DFT (PBEsol) gives FeCoPt2O6 (space group Cmmm) an average volume per atom of 11 Å³ per atom.

PET-OMat-S (machine-learned potential) predicts that In<sub>2</sub>O<sub>3</sub> (space group R3m) has an average volume per atom of 14 Å³ per atom. As measured, In2O3 (R-3c) has a volume of 12.61 Å³/atom (diffraction).

r2SCAN meta-GGA predicts that EuGe2-type SrGe<sub>2</sub> has an average volume per atom of 25 Å³ per atom. In the lab, it shows a volume of 25.11 Å³/atom (diffraction).

DFT (PBEsol) gives Ti4CuAg11 (space group Pm-3m) an average volume per atom of 16 Å³ per atom.

DFT (PBEsol) gives ZnLuSbO (space group P4/nmm) an average volume per atom of 18 Å³ per atom.

r2SCAN+rVV10 gives MnBi<sub>2</sub>S<sub>4</sub> (space group C2/m) an average volume per atom of 23 Å³ per atom.

r2SCAN meta-GGA predicts that VLa<sub>2</sub>MgO<sub>6</sub> (space group R-3) has an average volume per atom of 12 Å³ per atom.

SevenNet-l3i5 (machine-learned potential) predicts that Bi<sub>2</sub>CuF<sub>8</sub> (space group C2/m) has an average volume per atom of 15 Å³ per atom.

vdW-DF3-opt2 predicts that GaAlCu<sub>3</sub>NiHf<sub>2</sub> (space group P3m1) (7.5 GPa) has an average volume per atom of 14 Å³ per atom.

r2SCAN+U gives V<sub>2</sub>FeBa<sub>2</sub>O<sub>9</sub> (space group P2<sub>1</sub>/m) an average volume per atom of 15 Å³ per atom.

r2SCAN+rVV10 gives SmCsSe<sub>2</sub> (space group R-3m) an average volume per atom of 33 Å³ per atom.

SevenNet-l3i5 (machine-learned potential) gives Pb2SnTiO6 (space group Fm-3m) (+1.5% biaxial strain in the (001) plane) an average volume per atom of 14 Å³ per atom.